Calculated properties

Within PBE, B-Nb2O5 (C2/c) is found to have a volume of 12 Å³/atom. In the lab, it shows a volume of 11.91 Å³/atom (diffraction). fluorite-type SiO2 (Fm-3m) was studied in MACE-MPA-0 (machine-learned potential), where its volume equals 8 Å³/atom. Experimentally, SiO2 (P3221) has a volume of 12.56 Å³/atom (diffraction). Cs2YbCdF6 (Fm-3m, #225) was studied in r²SCAN, where its volume equals 19 Å³/atom. Within r²SCAN, Rh2PbBi (P-6m2, #187) is found to have a volume of 21 Å³/atom. LiGa2Sn (Fm-3m, #225) was studied in PBEsol, where its volume equals 20 Å³/atom. Within r²SCAN, SrRhAs (P213) is found to have a volume of 23 Å³/atom. Within r²SCAN, ZrRh2 (Fd-3m) is found to have a volume of 16 Å³/atom. Within r²SCAN+rVV10, BaSr2Ge2N2 (P2_1/m, #11) is found to have a volume of 23 Å³/atom. Within PBE, GeTi2O6 (C2, #5) is found to have a volume of 18 Å³/atom. Within PBEsol, TiTaMo2 (Fm-3m, #225) is found to have a volume of 16 Å³/atom. Within r²SCAN+rVV10, hexagonal osmium diboride is found to have a volume of 9 Å³/atom. Experimentally, OsB2 (Pmmn) has a volume of 9.18 Å³/atom (diffraction). Within GFN1-xTB (tight binding), ordered Ge0.125Si0.875 (I-42m, #121) is found to have a volume of 22 Å³/atom.